| Compound | Space group | Functional | Result | experimental value |
|---|---|---|---|---|
| Ti3Mo2Ga | Cmmm | r2SCAN | formation energy relative to the convex hull 44 meV per atom; atomisation energy per atom 4.97 eV/atom; density of states at the Fermi level 0.91 per eV per atom; bare Sommerfeld coefficient 12.84 mJ/(mol K²); D_calc 7.11 g/cc | - |
| Ca₂Au₄ZnGa₃ | #115 | r2SCAN | formation energy relative to the convex hull 2 meV per atom; atomisation energy per atom 3.38 eV/atom; density of states at the Fermi level 0.44 per eV per atom; bare Sommerfeld coefficient 10.4 mJ/(mol K²); D_calc 9.39 g/cc; formation energy with SOC -0.610 eV/atom | - |
| V₂Rh₂C | #166 | r2SCAN | formation energy relative to the convex hull 79 meV per atom; atomisation energy per atom 6.02 eV/atom; density of states at the Fermi level 0.63 per eV per atom; bare Sommerfeld coefficient 7.40 mJ/(mol K²); D_calc 8.96 g/cc | - |
| Rh₃ZnGa₂ | #164 | r2SCAN | formation energy relative to the convex hull 0.0 meV per atom; atomisation energy per atom 4.63 eV/atom; density of states at the Fermi level 0.22 per eV per atom; bare Sommerfeld coefficient 3.06 mJ/(mol K²); D_calc 10.62 g/cc | - |
| ordered NaSr₀.₅Ca₀.₅F₄ | #44 | r2SCAN | formation energy relative to the convex hull 83 meV per atom; atomisation energy per atom 4.12 eV/atom; density of states at the Fermi level 0.19 per eV per atom; bare Sommerfeld coefficient 2.64 mJ/(mol K²); D_calc 3.22 g/cc | - |
| Hf₂Co₂Si | #65 | r2SCAN | formation energy relative to the convex hull 261 meV per atom; atomisation energy per atom 5.76 eV/atom; density of states at the Fermi level 0.68 per eV per atom; bare Sommerfeld coefficient 8.05 mJ/(mol K²); D_calc 10.73 g/cc; formation energy with SOC -0.392 eV/atom | - |
| L21 Co₂CrGa | - | r2SCAN | formation energy relative to the convex hull 35 meV per atom; atomisation energy per atom 4.00 eV/atom; density of states at the Fermi level 0.50 per eV per atom; bare Sommerfeld coefficient 4.76 mJ/(mol K²); D_calc 8.71 g/cc | - |
| Hf₄MnPd | #123 | r2SCAN | formation energy relative to the convex hull 58 meV per atom; atomisation energy per atom 5.71 eV/atom; density of states at the Fermi level 0.88 per eV per atom; bare Sommerfeld coefficient 12.54 mJ/(mol K²); D_calc 12.37 g/cc; formation energy with SOC -0.251 eV/atom | - |
| SrPd₂P₂ | #123 | r2SCAN | formation energy relative to the convex hull 27 meV per atom; atomisation energy per atom 4.24 eV/atom; density of states at the Fermi level 0.33 per eV per atom; bare Sommerfeld coefficient 3.90 mJ/(mol K²); D_calc 6.73 g/cc | SrPd2P2 (I4/mmm): Sommerfeld coefficient = 6.15 mJ/(mol K²) (by low-temperature heat capacity, on a single crystal) |
| Zr₃Zn₄Ga₂ | #12 | r2SCAN | formation energy relative to the convex hull 0.0 meV per atom; atomisation energy per atom 3.68 eV/atom; density of states at the Fermi level 0.38 per eV per atom; bare Sommerfeld coefficient 8.01 mJ/(mol K²); D_calc 7.30 g/cc | - |
| CaRh₄Ga₆ | #187 | r2SCAN | formation energy relative to the convex hull 89 meV per atom; atomisation energy per atom 4.33 eV/atom; density of states at the Fermi level 0.33 per eV per atom; bare Sommerfeld coefficient 8.5 mJ/(mol K²); D_calc 8.08 g/cc | - |
| Ag5MnTe6 | C2/m | r2SCAN+rVV10 | formation energy relative to the convex hull 42 meV per atom; atomisation energy per atom 2.97 eV/atom; density of states at the Fermi level 0.49 per eV per atom; bare Sommerfeld coefficient 13.8 mJ/(mol K²); D_calc 7.75 g/cc; formation energy with SOC -0.110 eV/atom | - |
| Hf₅MnCo₄ | #123 | r2SCAN | formation energy relative to the convex hull 27 meV per atom; atomisation energy per atom 5.73 eV/atom; density of states at the Fermi level 0.45 per eV per atom; bare Sommerfeld coefficient 10.7 mJ/(mol K²); D_calc 12.44 g/cc; formation energy with SOC -0.343 eV/atom | - |
| SrIrO₃ | #63 | r2SCAN | formation energy relative to the convex hull 0.0 meV per atom; atomisation energy per atom 5.33 eV/atom; density of states at the Fermi level 0.27 per eV per atom; bare Sommerfeld coefficient 3.25 mJ/(mol K²); D_calc 8.86 g/cc; formation energy with SOC -1.866 eV/atom | SrIrO3 (C2/c): Sommerfeld coefficient = 7 mJ/(mol K²) (roughly, from the heat capacity, on a polycrystal) |
| HfNiAu | #107 | r2SCAN | formation energy relative to the convex hull 16 meV per atom; atomisation energy per atom 5.36 eV/atom; density of states at the Fermi level 0.34 per eV per atom; bare Sommerfeld coefficient 2.43 mJ/(mol K²); D_calc 14.88 g/cc; formation energy with SOC -0.578 eV/atom | - |
| RhAu₂Zn₄ | #139 | r2SCAN | formation energy relative to the convex hull 98 meV per atom; atomisation energy per atom 2.82 eV/atom; density of states at the Fermi level 0.37 per eV per atom; bare Sommerfeld coefficient 6.16 mJ/(mol K²); D_calc 11.23 g/cc; formation energy with SOC -0.233 eV/atom | - |